At the HSE06+BSE level, HP-clinoenstatite MgSiO3 (at a pressure of 2 GPa) shows a refractive index at 589 nm with excitons of 1.720. When MgSiO3 (phase not stated) at ambient pressure is measured, the refractive index is 1.65 (at 589 nm).
At the HSE06+BSE level, hexagonal CaAlPO (space group P63mc, no. 186) shows a refractive index at 589 nm with excitons of 2.618.
At the HSE06+BSE level, Ba2In2O5 (space group C2/m) shows a refractive index at 589 nm with excitons of 2.198.
At the HSE06+BSE level, α-Ga2O3 (space group R-3c) (+3% biaxial strain in the (10-10) plane, other dimensions held) shows a refractive index at 589 nm with excitons of 2.110. When Ga2O3 (R-3c) is measured, the refractive index is 2.01 (film, 269 nm, at 633 nm, spectroscopic ellipsometry).
According to HSE06+BSE, trigonal GaSiO3 (space group P-31m, no. 162) (under +1.5% shear between [0001] and [11-20]) has a refractive index at 589 nm with excitons of 1.938.
According to HSE06+BSE, BeZnS2 (space group R3m) (-0.8% biaxial strain in the (0001) plane) has a refractive index at 589 nm with excitons of 2.517.
At the G0W0+BSE level, 2H-SiC (space group P63mc) (+2.4% uniaxial strain along [1-100]) shows a refractive index at 589 nm with excitons of 2.733. Experiment gives unstrained SiC (2H, P63mc) a refractive index of 2.6686 (at 500 nm).
According to HSE06+BSE, K2NiF4-type Ba2ZrO4 (at a pressure of 9 GPa) has a refractive index at 589 nm with excitons of 2.178.
At the HSE06+BSE level, wurtzite-derived MgGeN2 shows a refractive index at 589 nm with excitons of 2.237.
According to G0W0+BSE, trigonal BaPtSeO6 (space group P312, no. 149) has a refractive index at 589 nm with excitons of 2.090.
At the HSE06+BSE level, ZnAl2O4 spinel (space group Fd-3m, no. 227) (uniaxial strain ε = -1.5% along [111]) shows a refractive index at 589 nm with excitons of 1.830. Experiment gives unstrained ZnAl2O4 (gahnite, Fd-3m) a refractive index of 1.79 (at 589 nm, natural mineral).
At the G0W0+BSE level, tetragonal GaAl4N5 (space group I-4, no. 82) (ε = +3% along [110], all other strain components zero) shows a refractive index at 589 nm with excitons of 2.278.
According to HSE06+BSE, hexagonal Ba3B2Sn3O12 (space group P-62m, no. 189) has a refractive index at 589 nm with excitons of 1.924.